PBEsol gives zinc-blende CdTe (F-43m) a unit-cell parameter a of 6.470 Å, a volumetric mass density of 5.887 g/cm^3, a nearest-neighbor distance averaged over all atoms of 2.801 Å, a shortest Te–neighbor distance in the first coordination shell of 2.801 Å and a largest Te–ligand distance in the first coordination shell of 2.801 Å. Measurements on it find a = 6.464 Å (zincblende) and a density of 5.86 g/cm³ (300 K). r2SCAN gives Al_Pb in rhombohedral CdPbSTe (R3m) (1 in every 7 substituted) a unit-cell parameter a of 4.286 Å, a c-axis length of 20.38 Å, an avg. dopant–NN distance (6 neighbors) of 2.788 Å and a change in cell volume per atom of -0.554 %. PBEsol predicts that wurtzite zinc oxide (P63mc) ((0001) in-plane biaxial strain of +2%) has a unit-cell parameter a of 3.296 Å, a c-axis length of 5.104 Å, a volumetric mass density of 5.628 g/cm^3, a nearest-neighbor distance averaged over all atoms of 1.984 Å, a shortest Zn–neighbor distance in the first coordination shell of 1.984 Å and a largest Zn–ligand distance in the first coordination shell of 1.990 Å. As measured, unstrained ZnO (P63mc) has a = 3.252, c = 5.203 Å. As measured, unstrained ZnO (zincite, P63mc) has a density of 5.68 g/cm³ (specific gravity). PBEsol gives B2 ScCu (Pm-3m) a unit-cell parameter a of 3.213 Å, a volumetric mass density of 5.433 g/cm^3, a nearest-neighbor distance averaged over all atoms of 2.782 Å and a Sc–neighbour distance averaged over the 8 closest atoms of 2.782 Å. Experiment gives it a = 3.256 Å (CsCl type, 298 K). PBEsol predicts that NaCl-type lanthanum antimonide has a unit-cell parameter a of 6.452 Å, a volumetric mass density of 6.447 g/cm^3 and a nearest-neighbor distance averaged over all atoms of 3.226 Å. In experiments on it, a = 6.475 Å (NaCl type). PBEsol predicts that rock-salt scandium nitride (at 6 GPa) has a unit-cell parameter a of 4.433 Å, a volumetric mass density of 4.495 g/cm^3, a nearest-neighbor distance averaged over all atoms of 2.217 Å, a shortest Sc–neighbor distance in the first coordination shell of 2.217 Å, a largest Sc–ligand distance in the first coordination shell of 2.217 Å and a ΔV/V of -2.627 %. When ScN (B1, Fm-3m) at ambient pressure is measured, the density is 4.21 g/cm³. When ScN (rocksalt, Fm-3m) at ambient pressure is measured, a = 4.502 Å. PBEsol predicts that MoSi2-type TaNi2 has a unit-cell parameter a of 3.135 Å, a c-axis length of 7.793 Å, a volumetric mass density of 12.93 g/cm^3 and a nearest-neighbor distance averaged over all atoms of 2.569 Å. Experimentally, it has a = 3.154, c = 7.905 Å (diffraction). PBE predicts that P_C in trigonal Si3C (P3m1) (with 11.1% phosphorus) has a unit-cell parameter a of 3.477 Å, a c-axis length of 5.897 Å, an avg. dopant–NN distance (4 neighbors) of 2.359 Å and a change in cell volume per atom of 3.813 %. PBEsol gives famatinite Cu3SbS4 (I-42m) a unit-cell parameter a of 5.339 Å, a c-axis length of 10.63 Å, a volumetric mass density of 4.827 g/cm^3, a nearest-neighbor distance averaged over all atoms of 2.286 Å, a shortest S–neighbor distance in the first coordination shell of 2.260 Å and a largest S–ligand distance in the first coordination shell of 2.467 Å. In experiments on it, a = 5.38 Å (298 K) and the density is 4.52 g/cm³ (famatinite). PBEsol predicts that perovskite-type YRh3B (Pm-3m) has a unit-cell parameter a of 4.149 Å, a volumetric mass density of 9.494 g/cm^3 and a nearest-neighbor distance averaged over all atoms of 2.247 Å. In the lab, YRh3B (Pm-3m) shows a = 4.165 Å (300 K, powder X-ray diffraction). r2SCAN gives Ge3Si (P3m1) (-1.5% biaxial strain in the (0001) plane) a unit-cell parameter a of 3.889 Å, a c-axis length of 6.548 Å, a volumetric mass density of 4.762 g/cm^3, a nearest-neighbor distance averaged over all atoms of 2.397 Å, a shortest Ge–neighbor distance in the first coordination shell of 2.386 Å and a largest Ge–ligand distance in the first coordination shell of 2.459 Å. PBE+D3(BJ) gives orthorhombic silicon disulfide ((100) in-plane biaxial strain of +2.4%) a unit-cell parameter a of 5.300 Å, a unit-cell edge length b of 9.751 Å, a c-axis length of 5.655 Å, a volumetric mass density of 2.095 g/cm^3, a nearest-neighbor distance averaged over all atoms of 2.151 Å and a shortest S–neighbor distance in the first coordination shell of 2.151 Å. When SiS2 (Ibam) is measured, a = 5.564 Å (structure determination, on the paper's own axes). When unstrained SiS2 (Ibam) is measured, the density is 2020 kg/m³ (298 K).